Q: What does LC-ωPBE give for orthorhombic Cd3Se2Te [C222, no. 21]?
A: The computed smallest valence-to-conduction band gap at the same k-point is 5.732 eV.

Q: What does vdW-DF-C09 give for orthorhombic ScIn2N3 [Imm2, no. 44]?
A: The computed smallest valence-to-conduction band gap at the same k-point is 1.268 eV.

Q: What does HSE give for rhombohedral Mg2LaTaO6 [R-3, no. 148] (under 2.5 GPa)?
A: The computed smallest valence-to-conduction band gap at the same k-point is 5.949 eV and the median of the optical transition energies is 10.33 eV.

Q: What does HISS give for RbK4AuP2 [R-3m]?
A: The computed smallest valence-to-conduction band gap at the same k-point is 2.197 eV.

Q: What does DFT-LDA give for triclinic Cd6S2Te3Se [P1, no. 1]?
A: The computed smallest valence-to-conduction band gap at the same k-point is 0.615 eV.

Task: estimate the HSE result for orthorhombic GaAlPSb [Pmc2_1, no. 26].
Answer: computed smallest valence-to-conduction band gap at the same k-point 0.929 eV, hole conductivity effective mass (directional harmonic mean) 0.244 m0, Hill shear modulus 41.05 GPa, VRH Young's modulus 102.7 GPa, isotropic Poisson ratio (VRH) 0.251 and empirically estimated Vickers hardness 6.198 GPa

Q: What does evGW0@r2SCAN give for SiC [Imm2] (+0.8% biaxial strain in the (100) plane)?
A: The computed smallest valence-to-conduction band gap at the same k-point is 2.486 eV.
When unstrained SiC (cubic, F-43m) is measured, the smallest direct gap is 6.0 eV (300 K).

Q: What does HSE give for rhombohedral MgCd2Hg2Te5 [R3m, no. 160] ((0001) plane strained biaxially by +2%)?
A: The computed smallest valence-to-conduction band gap at the same k-point is 0.679 eV.

Q: What does GAM give for a sheet of WTe2 [P-6m2] (3 layers)?
A: The computed smallest valence-to-conduction band gap at the same k-point is 1.043 eV.

Task: estimate the HSE06+D3(BJ) result for SiP [R3m].
Answer: computed smallest valence-to-conduction band gap at the same k-point 2.706 eV
Experiment gives SiP (Cmc21) a band gap of 1.71 eV.

Q: What does rSCAN give for KAuCl2 [P63/mmc]?
A: The computed smallest valence-to-conduction band gap at the same k-point is 3.928 eV.

Task: estimate the HISS result for CuGa3As2Te2 [P-4m2].
Answer: computed smallest valence-to-conduction band gap at the same k-point 1.314 eV

Task: estimate the LC-ωPBE result for orthorhombic MgHg4SeTe4 [Imm2, no. 44] (under 4 GPa).
Answer: computed smallest valence-to-conduction band gap at the same k-point 4.900 eV

Q: What does DD-PBE0 give for trigonal Ca2MgO3 [P-3m1, no. 164]?
A: The computed smallest valence-to-conduction band gap at the same k-point is 6.924 eV.

Q: What does DD-RSH-CAM give for trigonal Na2CdS2 [P3m1, no. 156]?
A: The computed smallest valence-to-conduction band gap at the same k-point is 2.545 eV.

Q: What does HSE give for a (010)-oriented surface of orthorhombic BeHgS2 [Pmn2_1, no. 31] (7.6 Å slab)?
A: The computed smallest valence-to-conduction band gap at the same k-point is 2.364 eV.

Task: estimate the HSE06+D3 result for a 2D sheet of hexagonal BiSeBr [P6_3mc, no. 186] (N = 2 layers).
Answer: computed smallest valence-to-conduction band gap at the same k-point 2.103 eV
Experimentally, BiSeBr (Pnma) has a smallest direct gap of 1.54 eV (film, room-temperature photoluminescence peak).

Task: estimate the DD-RSH-CAM result for monoclinic Cs2PbBr4 [C2/m, no. 12] ((010) plane strained biaxially by -1%).
Answer: computed smallest valence-to-conduction band gap at the same k-point 5.102 eV

Task: estimate the HSE06+D3 result for rhombohedral MgTe [R-3m, no. 166] (+1% strain applied along the [11-20] axis).
Answer: computed smallest valence-to-conduction band gap at the same k-point 2.980 eV, E_strained − E_unstrained 0.352 meV per atom and applied uniaxial stress (σ > 0 for tension) 0.346 GPa
Experiment gives unstrained MgTe (F-43m) a band gap of 3.6 eV.

Q: What does DFT-LDA give for In3Al3As4P2 [Cm]?
A: The computed smallest valence-to-conduction band gap at the same k-point is 0.832 eV.

Q: What does M06-SX give for orthorhombic InAlAsSb [Pmm2, no. 25]?
A: The computed smallest valence-to-conduction band gap at the same k-point is 0.890 eV.

Task: estimate the HSE result for a 2D sheet of rhombohedral InSbGeTe4 [R3m, no. 160] (1L).
Answer: computed smallest valence-to-conduction band gap at the same k-point 1.156 eV

Task: estimate the HSE06+D3(BJ) result for tetragonal YBiO2I2 [P4mm, no. 99] ((001) plane strained biaxially by +3%).
Answer: computed smallest valence-to-conduction band gap at the same k-point 2.833 eV, E_strained − E_unstrained 18.02 meV per atom and average in-plane stress (tensile positive) 4.050 GPa

Q: What does HSE give for orthorhombic Na2HgSiS2Se2 [Fmm2, no. 42]?
A: The computed smallest valence-to-conduction band gap at the same k-point is 2.189 eV.

Task: estimate the GW (G₀W₀@HSE06) result for monoclinic AlNbO4 [C2/m] (+1.5% uniaxial strain along [010]).
Answer: computed smallest valence-to-conduction band gap at the same k-point 6.414 eV

Q: What does HSE give for B6As5Sb [Cm] (on the lattice of B6P5Sb)?
A: The computed smallest valence-to-conduction band gap at the same k-point is 1.571 eV.

Task: estimate the TPSS result for SiAsS3 [C2/m].
Answer: computed smallest valence-to-conduction band gap at the same k-point 1.879 eV

Task: estimate the GGA-PBEsol result for rhombohedral ordered Sc0.5Al0.5N [R-3m, no. 166] (under 7.5 GPa).
Answer: computed smallest valence-to-conduction band gap at the same k-point 2.491 eV

Q: What does HSE12s give for trigonal Li3LaAs2 [P-3m1, no. 164]?
A: The computed smallest valence-to-conduction band gap at the same k-point is 1.313 eV.

Task: estimate the revTPSS result for hexagonal ordered Mg0.75Hg0.25O [P-6m2, no. 187] (remark: doubtful: the gap is so narrow that the bands may be crossed or inverted).
Answer: computed smallest valence-to-conduction band gap at the same k-point 0.024 eV

Task: estimate the r2SCAN+D4 result for rhombohedral InGa6P7 [R3m, no. 160].
Answer: computed smallest valence-to-conduction band gap at the same k-point 1.527 eV

Task: estimate the r2SCAN+D4 result for rhombohedral Cs3Rb2AuBi2 [R-3m, no. 166].
Answer: computed smallest valence-to-conduction band gap at the same k-point 1.251 eV